Simulation summary

* AgMn(PO₄)₂ (space group C2/m): r2SCAN+U Neel temperature 91 K, T_ord (mean field) 167 K, ΘCW -65 K, total magnon bandwidth W_mag 92 meV, spin-wave velocity vsw (maximum) 16 km s⁻¹, magnon velocity (minimum) 4.7 km s⁻¹
* La2RhZn (space group P21/m): r²SCAN shear modulus G 14.6 GPa, E 40.3 GPa, Poisson's ratio ν 0.38, ρ 7.16 g/cm3, incompressibility K 52.6 GPa, universal elastic anisotropy (AU) 0.38
* Sc₃FeAl₃Ge₂ (scandium iron aluminum germanide) (space group P-62m): r²SCAN ΔEf -0.69 eV per atom
* BaAsSe3 (space group P21/c), at 600 K: r2SCAN+rVV10 phononic part of the thermal conductivity 0.53 W m-1 K-1, lattice contribution to thermal conductivity in the isotopically pure limit 0.53 W m-1 K-1, lattice thermal conductivity of a polycrystal with 100 nm grains 0.46 W m-1 K-1, lattice thermal diffusivity αL 0.39 mm²/s, volumetric heat capacity at constant volume 1.36 MJ/(m³ K), heat-capacity-weighted relative anharmonic linewidth (% of phonon frequency) 5.4
* Ba2Ag3Ga4Sn (space group P-4m2): r²SCAN bare conduction-electron plasma energy Ep 4.29 eV, lowest bare plasma energy over all polarisations 2.83 eV, ħω of the lowest plasmon 11.18 eV, plasmonic quality factor −ε1/ε2 at 633 nm 0.33, total solar absorptance of an opaque surface 38 %, T_lum (film thickness 10 nm) 29 %
* PmPd7H2 (space group Fm-3m): r²SCAN (remark: 4f moments left out) net magnetization 0.00 μB/atom
* Ca₂Cu₃Mn₃Ti₂Tc₆O₂₄ (space group P1): r2SCAN+U mean atomic volume 10.7 Å^3/atom
* NaLaGa₄S₈ (sodium lanthanum gallium sulfide) (space group Fddd), nitrogen incorporated on the sulfur sublattice (N(S)), lattice site 32h, frac. coords 0.0 0.34 0.5, in the growth limit where the defect forms most readily: r2SCAN with HSE06 band edges energy of formation for net charge +1 with the electron chemical potential at the VBM 3.51 eV, energy of formation for net charge 0 with the electron chemical potential at the VBM 2.54 eV, energy of formation for net charge -1 with the electron chemical potential at the VBM 3.57 eV
* WCr₄Ir intermetallic (space group F-43m): r²SCAN shear modulus G 108 GPa, E 288 GPa, Poisson's ratio ν 0.33, ρ 12.9 g/cm3, incompressibility K 279 GPa, universal elastic anisotropy (AU) 0.99
* Y3RhGa3Ge2 (space group P-62m): r²SCAN second-order elastic constant C11 154 GPa, second-order elastic constant C12 56.0 GPa, second-order elastic constant C13 63.7 GPa, second-order elastic constant C33 196 GPa, second-order elastic constant C44 87.7 GPa
* MoO₃(100) [Pnma] on top of Na₂PtO₂(001) [Immm]: r2SCAN+rVV10 with HSE06 band edges ΔEv (MoO₃ relative to Na₂PtO₂) -2.16 eV, ΔEc (MoO₃ relative to Na₂PtO₂) -2.14 eV
* SrMn₂Pt₃ intermetallic (space group P6/mmm): r²SCAN incompressibility 121 GPa
* MgPt₂In₂ intermetallic (space group Pmmn): r²SCAN CIELAB lightness 84, colour parameter a* 0.00, b* 20, chroma C* 20
* CdI2-type MgI₂: PBEsol mean atomic volume 34.6 Å^3/atom; vs measured: volume 34.18 Å³/atom (150 K, diffraction)
* YZn₂Ga₃ intermetallic (space group P-1): r²SCAN plasma energy ħω_p 4.03 eV, root-mean-square Fermi velocity 6.55 ×10⁵ m/s, ρ0 × λ 21.3 ×10⁻¹⁶ Ω m², ωp,min 3.26 eV, maximum plasma energy ħω_p 4.51 eV, product of bulk resistivity and mean free path (ρ0λ) along the optimal axis 17.4 ×10⁻¹⁶ Ω m²
* U₂Pt₂In intermetallic (space group P4/mbm): r²SCAN maximum sphere-projected spin moment 2.17 Bohr magnetons, min E(other magnetic orders) − min E(altermagnetic orders) -17 meV per magnetic atom
* interface between NiAl(110) and ζ-Fe2N-structured W₂C(101): r2SCAN+rVV10 interfacial cleavage energy 3.31 J m⁻², interfacial work of adhesion (bounded above by 2γ of the metal) 3.31 J m⁻², interface distance d_int 1.93 Å
* ZnGeP (space group C2/m): r²SCAN calculated min. direct gap 0.45 eV
* Ba₂CoIr₃O₁₂ (barium cobalt iridium oxide) (space group C2/m): r2SCAN+U Co-projected spin moment magnitude from a calculation with spin-orbit coupling 1.12 Bohr magnetons
* HfTa3Mn8 (space group P3m1): r²SCAN D(EF) with spin-orbit interaction 0.68 per eV per atom, cohesive energy including spin-orbit coupling 4.62 eV per atom
* NiPtZn₆ intermetallic (space group Fmmm): r²SCAN imaginary part of the dielectric constant due to interband transitions at 0.5 eV 58, imaginary part of the dielectric constant due to interband transitions at 0.75 eV 50, imaginary part of the dielectric constant due to interband transitions at 1 eV 36, imaginary part of the dielectric constant due to interband transitions at 1.25 eV 25, imaginary part of the dielectric constant due to interband transitions at 1.5 eV 19, imaginary part of the dielectric constant due to interband transitions at 2 eV 17
* MgMn₆As₄ (magnesium manganese arsenide) (space group P-6m2): r²SCAN net magnetization 0.05 μB/atom
* La₃SbTe₂ (space group P-3m1): HSE06 calculated band gap 0.00 eV
* Li₂PdO₂ (lithium palladium oxide) (space group Immm): HSE06 calculated band gap 3.20 eV